| crystal | symmetry | case | theory | remark | result |
|---|---|---|---|---|---|
| triclinic Pd4Cu2Ga | P1 | - | r2SCAN meta-GGA | - | heat of formation -0.30 eV/atom |
| orthorhombic TiPt4Al | Cmmm | - | DFT (PBEsol) | - | minimum optical phonon frequency ω_min at the Γ point (imaginary modes negative) 65.80 cm^-1 |
| Ba3SrSb2O9 | P63/m | - | an estimate of Ce³⁺'s light (r²SCAN+U ΔSCF and a learned potential's force constants, scaled to measurement) | - | estimated Ce³⁺ 5d→4f emission energy 2.89 eV |
| orthorhombic NdPtAl | Pnma | - | r2SCAN meta-GGA | - | C11 154 GPa; C12 81.0 GPa; C13 93.1 GPa; C22 148 GPa; C23 99.3 GPa; C33 136 GPa |
| orthorhombic CaYIr2Ge4 | Immm | - | r2SCAN meta-GGA | - | real part of the dielectric function at 633 nm 2.9; imaginary part of the dielectric constant at a wavelength of 633 nm 15 |
| anorpiment (As2S3) | - | substitutional mercury on the arsenic site (Hg(As)) | r²SCAN+rVV10, against HSE06's band edges | - | defect donor level below the conduction band edge 1.65 eV; acceptor level above the VBM 0.98 eV; depth ΔE of the deepest defect level from the closer of E_c and E_v 0.98 eV; defect-related photoluminescence (PL) peak energy 1.62 eV; classical carrier capture barrier ΔE_b 1.23 eV |
| hexagonal TiVCP | P-6m2 | - | r2SCAN meta-GGA | - | C11 367 GPa; C12 119 GPa; C13 142 GPa; C33 423 GPa; C44 208 GPa |
| hexagonal PuO(CO3) | P63/mmc | - | HSE06 hybrid DFT | - | calculated band-gap energy 3.26 eV |
| cubic HfS2 | Fd-3m | - | r2SCAN meta-GGA | - | maximum phonon wavenumber 336 cm^-1; average phonon frequency 210 cm^-1; first-moment Debye temperature 402 K; widest phononic band gap 21 cm^-1; zero-point energy 39.0 meV/atom; specific heat at constant volume at 298 K 0.279 J/g·K |
| monoclinic Sn5Se7 | C2/m | - | r²SCAN+rVV10 | without LO-TO splitting | top zone-centre optical mode 194 cm^-1 |
| cubic Ca2Rh3P | P4132 | - | r2SCAN meta-GGA | - | bulk modulus K 134 GPa |
| cubic CaScZnGa | F-43m | - | PET-OMat-S (machine-learned potential) | - | minimum optical phonon frequency ω_min at the Γ point (imaginary modes negative) 100.1 cm^-1 |